First-principles data

Hf4SnTe5 (C2/m) / r²SCAN+rVV10 / R(450 nm) 37 % / R(550 nm) 39 % / R(633 nm) 40 % / R(650 nm) 40 %
AuRbSe (010) (Cmcm, #63), top layer Se, then Rb / r²SCAN+rVV10 / perpendicular relaxation of the outermost selenium atoms away from the slab's central plane 0.01 Å
Sr4P2O(001) covered by V(100) / r²SCAN+rVV10 (remark: this method failed a lab check: work of separation) / work of separation 1.28 J/m2
PbSe(100) covered by KF(100) / r²SCAN+rVV10 / work of separation 0.267 J/m2 / shortest nearest-neighbour distance across the interface 2.73 Å / dipole potential step across the interface -1.15 eV
Zn8AuCa3 (R3m, #160) / r²SCAN / average Bader volume per Ca atom 13.7 Å3 / average Bader volume per Au atom 26.6 Å3 / average Bader volume per Zn atom 18.8 Å3
Ag3Ca2AsO6 (C2/m, #12) / r²SCAN / splitting of the top two valence bands 0.23 eV
CsRb2TlCl4 (P2/m) / r²SCAN+rVV10 / Cs 5p orbital occupancy per atom 6.0 / band center ε_5p − E_VBM of occupied Cs states -6.32 eV / Rb 4p orbital occupancy per atom 6.0 / band center ε_4p − E_VBM of occupied Rb states -8.85 eV / Tl 6s orbital occupancy per atom 1.9 / band center ε_6s − E_VBM of occupied Tl states -2.93 eV
ZrSi0.75Ge0.25 (Pnma, #62), random solid solution / r²SCAN / E_form -0.95 eV per atom
L12 Al3Lu / r²SCAN / net magnetic moment μ 0.00 μB/atom
orthorhombic CuSrO2, +1% uniaxial strain along [010] / PBEsol+DMFT / max. long-lived d moment (PM state) 0.930 Bohr magnetons / max. d-shell μ_inst 0.974 Bohr magnetons
trigonal Se (P3121, #152), F_Se / r²SCAN+rVV10 with HSE06 band edges / unpaired electron number in the q = +1 state 0.00 / unpaired electron number in the q = 0 state 1 / unpaired electron number in the q = -1 state 0.00
GaLiRb2F6 (0001) (R-3m, #166), top layer a half-occupied layer of Li, then RbF3, from the bulk band edges / r²SCAN / surface EA -0.61 eV
cooperite (PtS) / r²SCAN+D3 / a 3.472 Å / lattice parameter c 6.107 Å [observed: a = 3.47, c = 6.1 Å (cooperite)]
AuCeRbTe3 (Cmcm, #63) / r²SCAN / r2SCAN-calculated gap in the absence of spin-orbit effects 0.46 eV
ordered CuAlTe1.5S0.5 (C2, #5) / r²SCAN+SOC / thermoelectric power of the undoped crystal at 900 K with density-of-states scattering -696 uV/K
GeSe(100) covered by ScB2(10-11) / r²SCAN+rVV10 / shortest nearest-neighbour distance across the interface 2.05 Å / dipole potential step across the interface -0.21 eV
IrScGe (Pnma, #62) / HSE06+SOC / σaa/τ at zero doping and T = 300 K 7.5 ×10¹⁸ per Ω m s / σaa/τ at zero doping and T = 600 K 11 ×10¹⁸ per Ω m s / σaa/τ at zero doping and T = 900 K 15 ×10¹⁸ per Ω m s / undoped electrical conductivity over relaxation time along the b axis at 300 K 10 ×10¹⁸ per Ω m s / undoped electrical conductivity over relaxation time along the b axis at 600 K 16 ×10¹⁸ per Ω m s / undoped electrical conductivity over relaxation time along the b axis at 900 K 24 ×10¹⁸ per Ω m s
Sc3Mn2Ga9 (Immm) / r²SCAN / density of states at the Fermi level 0.32 per eV per atom
Ag25Bi3O18 (P-3), Bi vacancy, site 1b at 0 0 0.5, in equilibrium with the phases into which the crystal would decompose / r²SCAN with HSE06 band edges (remark: further charges may be stable) / defect formation energy at the valence band maximum (q = +1) 2.17 eV / defect formation energy at the valence band maximum (q = -1) 3.90 eV / defect formation energy at the valence band maximum (q = -3) 6.15 eV
AuCa4 (Pm-3m, #221) / PBEsol / min. optical phonon freq. at Γ (imag. as negative) 44.04 cm⁻¹
monoclinic HfO2 (P21/c), W on Hf's site next to Zr on Hf's site / r²SCAN / metastable double acceptor level (2-/-) above Ev 4.64 eV
BiHf (P63/mmc, #194) / PET-OMAD-S (machine-learned potential) / E_form -0.07 eV per atom
SnO2Se2Cl8 (C2/c) / r²SCAN+rVV10 / energy above the convex hull 0.0 meV per atom / energy of cohesion 2.79 eV per atom / calculated density 2.97 g/cm³ / spin-orbit-corrected formation energy per atom -0.857 eV per atom
BaS3 (Aea2), (100) surface, 10.3 Å film / PBEsol+D3 / theoretical band gap 0.98 eV [observed: BaS3 (P-421m): band gap 2.51 eV (nanostructure, diffuse reflectance)]